- orthorhombic lithium vanadium oxide (Li3VO4) (#31): hybrid DFT (HSE06) computed E_g^dir 5.81 eV [experiment: optical gap = 3.87 eV (single crystal, UV-visible transmission edge)]
- tetragonal InAl3P2As2 (#115): PBE+D3(BJ) enthalpy of formation -0.41 eV atom⁻¹